Calculated properties

[HSE06+D3] Li4BaAs2 (R-3m): volume = 19 Å³/atom
[AM05] orthorhombic palladium disulfide: volume = 21 Å³/atom; vs lab value: volume 18.99 Å³/atom (diffraction)
[GGA-PBEsol] MgHf2C (R-3m): volume = 18 Å³/atom
[GGA-PBEsol] Sr3Sc4O9 (R-3): volume = 13 Å³/atom
[r2SCAN+rVV10] C15H12ClNO2 (C2): volume = 10 Å³/atom
[r2SCAN+U] Ba3Cr2PuO9 (P-3m1): volume = 14 Å³/atom
[r2SCAN+rVV10] C16H16HgN2O8S2 (P-1): volume = 10 Å³/atom; vs lab value: volume 10.72 Å³/atom (293 K, diffraction)
[PET-OMat-S (machine-learned potential)] Y2IrAuC (P4/mmm): volume = 19 Å³/atom
[r²SCAN] Zn2Au2O3 (C2/m): volume = 13 Å³/atom
[PBEsol+D3(BJ)] CaAg2 (P6/mmm) (remark: doubtful: it relaxed to a cell whose proportions differ from the given one's by over 8%): volume = 21 Å³/atom; vs lab value: CaAg2 (Imma): volume 23.05 Å³/atom (diffraction)
[r2SCAN+U] CrRuTcO3F6 (P3c1): volume = 12 Å³/atom
[MACE-MPA-0+D3(BJ) (machine-learned potential)] La2AgAs2O (C2/m), +1.6% [001] uniaxial strain: volume = 22 Å³/atom
[r2SCAN+rVV10] CuIn3Te5 (P1): volume = 33 Å³/atom
[r2SCAN+SOC] Sc4Sb2PSe (P4/mmm): volume = 23 Å³/atom
[mBEEF] MgAs2 (I4122): volume = 24 Å³/atom
[r2SCAN+rVV10] C4H6N7NaO2 (P21/c): volume = 9 Å³/atom; vs lab value: volume 9.84 Å³/atom (163 K, diffraction)
[r²SCAN] LaCoSi (P21/c): volume = 20 Å³/atom
[optB88-vdW] ZrVRu2 (Fm-3m): volume = 16 Å³/atom
[r2SCAN+U+rVV10] CrOBr2 (Immm): volume = 20 Å³/atom
[r2SCAN+U] MgV2(PO4)2(OH)2 (P-1): volume = 10 Å³/atom
[r²SCAN] La2NiIr3Al4 (P-4m2): volume = 19 Å³/atom
[r²SCAN] Y2Ru5Ga9 (I4/mmm): volume = 16 Å³/atom
[r2SCAN+rVV10] bismuth pyrotitanate (Bi2Ti2O7) (I-42d): volume = 13 Å³/atom
[PET-OMAD-S (machine-learned potential)] CaZrN2 (P4/mmm), P2/m ordered phase, 67% dissimilar pairs: volume = 13 Å³/atom
[HSE] CaP4 (P21/c): volume = 23 Å³/atom
[r²SCAN] beta-BaMo2TeO9: volume = 14 Å³/atom; vs lab value: volume 14.07 Å³/atom (293 K, diffraction)
[r²SCAN] erbium trialuminide (ErAl3) (Pm-3m): volume = 19 Å³/atom
[PET-OMAD-S (machine-learned potential)] Tl3AsTe3 (R3m): volume = 32 Å³/atom
[r2SCAN+rVV10] K3Y3PaS8 (R-3m): volume = 27 Å³/atom
[GFN1-xTB (tight binding)] cubic boron arsenide (F-43m), -1% [001] uniaxial strain: volume = 13 Å³/atom; vs lab value: unstrained BAs (F-43m): volume 13.63 Å³/atom (diffraction)
[r2SCAN+rVV10] Ag2HgSnBr6 (R3): volume = 29 Å³/atom
[r2SCAN+rVV10] C5H6O2 (P212121): volume = 8 Å³/atom; vs lab value: volume 9.19 Å³/atom (163 K, diffraction)